DFT results

scandium manganese platinum germanide (Sc3Mn2PtGe3) (space group Amm2, no. 38), alternating spin-up and spin-down (010) planes | PBEsol | volume per atom: 16 Å³ per atom
barium thallium oxide (Ba2Tl2O5) (space group Ima2, no. 46), biaxial ε∥ = +1.2%, (001) plane | r²SCAN+SOC | volume per atom: 18 Å³ per atom; vs observed: unstrained Ba2Tl2O5 (Pnma): volume 18.17 Å³/atom (diffraction)
LaYPd2 (space group Pm) | r2SCAN | volume per atom: 24 Å³ per atom
Mg-Zn-Ga compound Mg3Zn4Ga4 (space group Immm, no. 71) | r2SCAN | volume per atom: 17 Å³ per atom
scandium indium telluride (Sc10In3Te3) (space group P-62m, no. 189) | r²SCAN+rVV10 | volume per atom: 23 Å³ per atom
CdZrSeO6 (space group P312, no. 149) | LAK | volume per atom: 13 Å³ per atom
cubic spinel cadmium indate | HSE06 | volume per atom: 14 Å³ per atom; vs observed: volume 13.75 Å³/atom (diffraction)
Hf-Rh-Ir compound Hf2Rh5Ir (space group Pbam, no. 55) | r2SCAN | volume per atom: 15 Å³ per atom
cubic LaFeO3 (space group Pm-3m) | LAK | volume per atom: 12 Å³ per atom; vs observed: LaFeO3 (Pnma): volume 12.10 Å³/atom (50 K, diffraction)
Pb2Cd2S3Se (space group R-3m) | LDA | volume per atom: 22 Å³ per atom
Sc5As4Se (space group Immm, no. 71) | r2SCAN | volume per atom: 20 Å³ per atom
Zr2Nb (space group P4/nmm) | r2SCAN | volume per atom: 22 Å³ per atom
rubidium cerium plutonium sulfide (Rb4CePu3S8) (space group R-3m, no. 166) | r²SCAN+rVV10 | volume per atom: 29 Å³ per atom
tetragonal PTO | r2SCAN | volume per atom: 13 Å³ per atom; vs observed: volume 12.67 Å³/atom (158 K, diffraction)
MoS2 (space group P-6m2) | PET-OMAD-S+D3(BJ) (machine-learned potential) | volume per atom: 17 Å³ per atom; vs observed: MoS2 (R3m): volume 17.73 Å³/atom (diffraction)
Pd-Zn-Al compound Pd3Zn2Al (space group Cmmm, no. 65) | SOGGA | volume per atom: 14 Å³ per atom